Formula & Space group & System & Method & Remark & Result & measured \\
\hline
CdS & Pm-3m & - & DFT-PBE & - & net magnetic moment μ 0.00 μB/atom & - \\
rutile SnO₂ & P4₂/mnm & at a pressure of 1.5 GPa & PET-OMAD-S (machine-learned potential) & - & wavenumber of the lowest-lying optical phonon at the Brillouin zone centre (negative if imaginary) 44.74 cm⁻¹ & - \\
HfNCl & P4/nmm & - & r²SCAN+D4 & - & ΔEf -2.06 eV atom⁻¹ & - \\
NaBeF₃ & C2/c & - & r²SCAN+rVV10 & - & volumetric mass density 2.73 g/cm3; formation energy ΔEcp relative to the most competing phases -7 meV/atom; cohesive energy Ec 4.89 eV atom⁻¹ & - \\
Nb₃CAs & Pnma & - & DFT-r2SCAN & - & calculated Eg 0.00 eV & - \\
CaGaSiN₃ & Cc & - & DFT-PBE & - & volumetric mass density 4.03 g/cm3; formation energy ΔEcp relative to the most competing phases -9 meV/atom; cohesive energy Ec 5.12 eV atom⁻¹ & - \\
La₂Th & I4/mmm & - & anisotropic Eliashberg theory in PBEsol & - & superconducting critical temperature Tc (anisotropic Migdal–Eliashberg) 2.6 K & - \\
MoH₂ & Fm-3m & - & PET-MAD-S 1.6 (machine-learned potential) & - & bulk modulus B0 200 GPa & - \\
ZnAl₂Se₄ & I-4 & - & DFT-PBEsol & - & atomic volume 23.6 Å^3/atom & volume 23.58 Å³/atom (diffraction) \\
Zn3TeO6 & R-3 & ion: Zn, by: vacancy, directions: 3 & r²SCAN (on a learned potential's structures, which DFT didn't relax again where its forces were small, with any size correction from that potential's own relaxations) & - & migration barrier Em for 3D Zn diffusion by the vacancy mechanism 0.87 eV & - \\
KSnAs₃O₆ & R3 & - & r²SCAN, averaged at 300 K & - & average effective mass of holes 6.37 m_0 & - \\
Cd₅(BO₃)₃Cl & Cm & - & DFT-r2SCAN & - & atomic volume 12.6 Å^3/atom & volume 12.50 Å³/atom (296 K, diffraction) \\
Mo5SiB2 & I4/mcm & no spin & DFT-r2SCAN & - & volumetric mass density 8.74 g/cm3; cohesive energy Ec 6.07 eV atom⁻¹; density of states at the Fermi level 0.57 per eV per atom & Mo5SiB2 (T2, tetragonal D8, I4/mcm): density 8.8 g/cm³ \\
CeAsTe & Pnma & - & DFT-r2SCAN & - & volumetric mass density 6.77 g/cm3; formation energy ΔEcp relative to the most competing phases -47 meV/atom; cohesive energy Ec 4.46 eV atom⁻¹; density of states at the Fermi level 0.07 per eV per atom & - \\
wurtzite LiI & - & - & r²SCAN+rVV10 & - & hydrostatic piezoelectric coefficient dh 0.5 pC/N; algebraically smallest principal piezoelectric strain constant under a polar-axis field -7.6 pC/N; maximum shear piezoelectric coefficient 21.0 pC/N; max. thickness-shear k² 6.4 % & - \\
KNaHfO₃ & C2/c & - & DFT-r2SCAN & - & volumetric mass density 5.01 g/cm3; cohesive energy Ec 5.55 eV atom⁻¹ & - \\
Sc₄AlN₅ & Immm & +2.4% (010) biaxial strain, out-of-plane dimension fixed & DFT-PBEsol & - & E(ε) − E(0) 18.58 meV/atom; mean in-plane stress (negative in compression) 11.22 GPa & - \\
β-PbO2 & P42/mnm & - & DFT-r2SCAN & - & shear modulus μ 49 GPa & - \\
TlGaTe2 & I4/mcm & - & r²SCAN, of the electrons alone, at long wavelengths & - & n_max − n_min 0.161; real part of the refractive index 3.428 & - \\
Co₂(AsO₄)(OH) & Cc & - & r²SCAN+U & - & volumetric mass density 4.43 g/cm3; formation energy ΔEcp relative to the most competing phases 54 meV/atom & - \\
TiTc4OsN2 & P-6m2 & - & DFT-r2SCAN & - & volumetric mass density 11.51 g/cm3; formation energy ΔEcp relative to the most competing phases 88 meV/atom; cohesive energy Ec 6.45 eV atom⁻¹; density of states at the Fermi level 0.57 per eV per atom & - \\
Be₂LuN₂Cl & P-6m2 & - & DFT-PBE & without LO-TO splitting & maximum zone-center phonon frequency (no LO-TO splitting) 807 cm⁻¹ & - \\
Ca2TmAgTe4 & Cmmm & - & HSEsol & - & atomic volume 29.5 Å^3/atom & - \\
RbSb₃O₄Cl₂ & Amm2 & - & DFT-r2SCAN & - & volumetric mass density 4.93 g/cm3; formation energy ΔEcp relative to the most competing phases 59 meV/atom; cohesive energy Ec 3.69 eV atom⁻¹ & - \\
AlOCl & Pmmn & sheet, 3 layers & PBE+D3(BJ) & - & energy of cleavage 0.24 J/m2 & - \\
Ba₂SrCl₆ & I4/mmm & - & DFT-HSE06 & - & calculated direct band gap 6.75 eV & - \\
GaAlAs2 & P3m1 & at 2 GPa & MS2 & - & mh* (harmonic average over directions) 0.208 m_0 & - \\
NaCl-type HfB & - & - & DFT-r2SCAN & - & electronic DOS in a window of about ±0.2 eV centered on the Fermi energy 0.514 states/eV per atom; average Fermi velocity 7.325 10⁵ m/s; directionally averaged bare plasma frequency 7.342 eV; product of resistivity and electron mean free path, averaged over directions 6.965 10⁻¹⁶ Ω m² & - \\
LiSiON & P3m1 & - & DFT-r2SCAN & - & electron DOS mass 3.81 m_0; electron effective mass in the lightest direction 0.39 m_0; heaviest principal electron mass 24.8 m_0; energy separation to the next conduction band at the CBM 3.00 eV; hole density-of-states effective mass 9.38 m_0; effective hole mass mh* along the direction of smallest mass 2.76 m_0 & - \\
AgAuIn₂Se₄ & Pc & - & DFT-HSE06 & - & calculated direct band gap 1.66 eV & - \\
Ge₃Si & P-4m2 & +1.5% axial strain in the [001] direction & DFT-PBEsol & - & stiffness matrix element C44 63.24 GPa; E(ε) − E(0) 1.540 meV/atom; uniaxial normal stress (compression negative) 1.525 GPa; ν_VRH 0.206; aggregate compressional wave velocity VP 5.566 km s⁻¹; polycrystalline transverse sound velocity 3.386 km s⁻¹ & - \\
calcite CaCO3 & R-3c & - & DFT-PBEsol & - & shear modulus (VRH average) 32.39 GPa; E_Hill 85.75 GPa; stiffness matrix element C11 155.7 GPa; stiffness matrix element C12 64.59 GPa; stiffness matrix element C13 59.54 GPa & shear modulus 31.8 GPa, Young's modulus 84.3 GPa (calcite), C11 147.97 GPa (calcite, single crystal, 298 K), C12 55.4 GPa (calcite, single crystal, 298 K), C13 54.64 GPa (calcite, single crystal, 300 K) \\